Computed values

AgAu5In in Cm by vdW-DF2 => cell volume per atom 21.3 Å³/atom
Bi2O6RuTi in C2/m by PET-OMat-S (machine-learned potential) => cell volume per atom 12.9 Å³/atom
CdO32Te8Zn7 in C2 by r²SCANh => cell volume per atom 11.3 Å³/atom
Al3As2GaIn2P4 in C2 by DFT (r2SCAN) => cell volume per atom 22.9 Å³/atom
AuCCoSc2 in P4/mmm by DFT (r2SCAN) => cell volume per atom 15.3 Å³/atom
WSb2 in I4/mcm by OFR2 => cell volume per atom 20.7 Å³/atom
Sc3Zr2TiCo6 in Cmmm, -2.4% biaxial strain in the (001) plane by DFT (r2SCAN) (remark: doubtful) => cell volume per atom 15.0 Å³/atom
PuOsB2 in Pnma by DFT (r2SCAN) => cell volume per atom 12.5 Å³/atom
B4K2O7 in P-1 by revPBE => cell volume per atom 13.0 Å³/atom [experimental value: volume 11.92 Å³/atom (diffraction)]
Pd3Sn4 in R-3m by SevenNet-0 (machine-learned potential) => cell volume per atom 21.8 Å³/atom
VF3 in R-3c by r²SCAN+U => cell volume per atom 12.5 Å³/atom [experimental value: volume 12.95 Å³/atom (diffraction)]
Fe4RhTa in F-43m by DFT (r2SCAN) => cell volume per atom 12.9 Å³/atom
IrRh in C2/m by DFT (r2SCAN) => cell volume per atom 14.0 Å³/atom
BaCaO6Ti2 in P4/mmm by rigid-ion Morse (force field) => cell volume per atom 12.1 Å³/atom
InPt12Sn3 in P4/mmm by DFT (r2SCAN) => cell volume per atom 16.3 Å³/atom
AlHf2Si2 in C2/m by hybrid DFT (HSE06) => cell volume per atom 16.7 Å³/atom